MS-PBEl gives cubic Hf$_{4}$N (space group Pm$\bar{3}$m) a calculated E$_{g}$ of 0.0 eV.

revTPSS gives tetragonal MgGa$_{2}$GeN$_{4}$ (space group I$\bar{4}$2m) a calculated E$_{g}$ of 2.0 eV.

DFT-PBEsol gives tetragonal YBiS (space group P4/nmm) a calculated E$_{g}$ of 0.0 eV.

r2SCAN+rVV10 gives trigonal TlCaScBr$_{6}$ (space group P$\bar{3}$1c) a calculated E$_{g}$ of 2.9 eV.

DFT-HSE06 gives orthorhombic ordered SrMgSi$_{0.5}$Ge$_{0.5}$ (space group Pmc2$_{1}$) a calculated E$_{g}$ of 0.4 eV.

DD-RSH-CAM predicts that rhombohedral ordered Mg$_{0.5}$Cd$_{0.5}$S$_{0.5}$Se$_{0.5}$ (space group R3m) (-2.25% biaxial strain in the (0001) plane, other dimensions held) has a calculated E$_{g}$ of 2.9 eV.

evGW@r2SCAN gives cubic TiRhAs (space group F$\bar{4}$3m) a calculated E$_{g}$ of 1.4 eV.

DFT-HSE06 gives monoclinic MnPd$_{2}$Te$_{3}$ (space group C2/m) a calculated E$_{g}$ of 0.0 eV.

OFR2 gives tetragonal CoNiP (space group P4/nmm) (+3% biaxial strain in the (100) plane) a calculated E$_{g}$ of 0.0 eV.

DFT-HSE06 predicts that monoclinic FeGeP$_{6}$ (space group C2/m) has a calculated E$_{g}$ of 0.0 eV.

optB88-vdW predicts that rhombohedral Pt$_{3}$Au$_{2}$Ga$_{2}$ (space group R$\bar{3}$m) has a calculated E$_{g}$ of 0.0 eV.

DFT-HSE06 gives triclinic Mg$_{8}$Mo$_{16}$O$_{55}$Te (space group P1) a calculated E$_{g}$ of 2.8 eV.

DFT-HSE06 gives hexagonal Ti$_{4}$GaC$_{2}$As(11$\bar{2}$0) surface (space group P$\bar{6}$m2) (7.7 Å film) a calculated E$_{g}$ of 0.0 eV.

DFT-HSE06 gives rhombohedral Zn$_{3}$MoO$_{6}$ (space group R3) a calculated E$_{g}$ of 3.2 eV.

SCAN gives tetragonal lead indium tantalate (Pb$_{2}$InTaO$_{6}$) (space group P4/mmm) a calculated E$_{g}$ of 1.9 eV.

DFT-HSE06 gives tetragonal SbNbO$_{4}$ (space group I4$_{1}$/a) a calculated E$_{g}$ of 2.9 eV. Experiment gives SbNbO4 (Pna21) a band gap of 3.1 eV (powder).

r2SCAN+U+rVV10 predicts that monoclinic VOF$_{4}$ (space group P2$_{1}$/m) has a calculated E$_{g}$ of 1.0 eV.

DFT-HSE06 predicts that triclinic C$_{14}$H$_{17}$ClN$_{2}$ (space group P$\bar{1}$) has a calculated E$_{g}$ of 5.0 eV.

HSE06+D3(BJ) gives monoclinic PoCl (space group C2/m) a calculated E$_{g}$ of 1.0 eV.

DFT-HSE06 gives orthorhombic SrMnTa$_{2}$N$_{4}$ (space group Cmcm) a calculated E$_{g}$ of 0.0 eV.

DFT-HSE06 gives monoclinic CsGaSe$_{3}$ (space group P2$_{1}$/c) a calculated E$_{g}$ of 2.7 eV. When it is measured, the band gap is 2.17 eV (monoclinic, one-dimensional chains with diselenide units, powder, UV/vis diffuse reflectance).

DFT-HSE06 gives orthorhombic FrEuBr$_{3}$ (space group Cmcm) a calculated E$_{g}$ of 3.1 eV.

DFT-HSE06 predicts that Rb2HgSiTe4 (space group I-42m) has a calculated E$_{g}$ of 1.6 eV.

HSE12s gives a sheet of GeSc2Se4 a calculated E$_{g}$ of 0.4 eV.